formula & space group & functional & remark & result & lab value \\
\hline
VCoCs2Cl6 & #164 & r2SCAN & - & calculated least direct gap 0.46 eV & - \\
Ti3Nd2O9 & #15 & r2SCAN & 4f levels left out & calculated least direct gap 2.77 eV & - \\
MgSb2Se4 & #227 & HSE06 & - & calculated least direct gap 1.83 eV & - \\
ZrSrN2 & #194 & HSE06 & - & calculated least direct gap 1.88 eV & - \\
calcium fluosilicate (CaSiF6) & #36 & HSE06 & - & calculated least direct gap 10.20 eV & - \\
AuBa2I5 & #12 & HSE06 & - & calculated least direct gap 4.18 eV; density 4.54 g/cm³; energy above competing phases 24 meV/atom & - \\
LiZnI5 & C2 & HSE06 & - & calculated least direct gap 2.12 eV & - \\
Sn2GaNa & #20 & r²SCAN+rVV10 & - & calculated least direct gap 0.78 eV & - \\
Br2·H2O & #63 & HSE06 & - & calculated least direct gap 3.20 eV & - \\
AgCuNa4Sb2 & #38 & HSE06 & - & calculated least direct gap 1.21 eV & - \\
RbAuSnTe3 & P4cc & HSE06 & - & calculated least direct gap 1.51 eV & - \\
SnBaTl2S4 & #18 & r²SCAN+rVV10 & - & calculated least direct gap 1.77 eV & - \\
WSb2O6 & P21/c & r²SCANh & - & calculated least direct gap 1.33 eV; calculated band gap with spin-orbit coupling 1.32 eV; density 6.93 g/cm³; energy above competing phases 15 meV/atom & WSb2O6 (tungstibite, P21212): density 6.9 g/cm³ (single crystal); WSb2O6 (P-1): band gap 2.42 eV (nanostructure, UV-vis absorption edge of a suspension), band gap 2.38 eV (nanostructure, UV-vis absorption edge of a suspension) \\
WVBa2O6 & #225 & r²SCAN+U & - & calculated least direct gap 1.21 eV & - \\
α-Cu2BaSe2 & - & HSE06 & - & calculated least direct gap 1.66 eV; density 6.37 g/cm³; energy above competing phases -30 meV/atom & band gap 1.63 eV (diffuse reflectance) \\
AlLuSe3 & #36 & HSE06 & - & calculated least direct gap 2.79 eV & - \\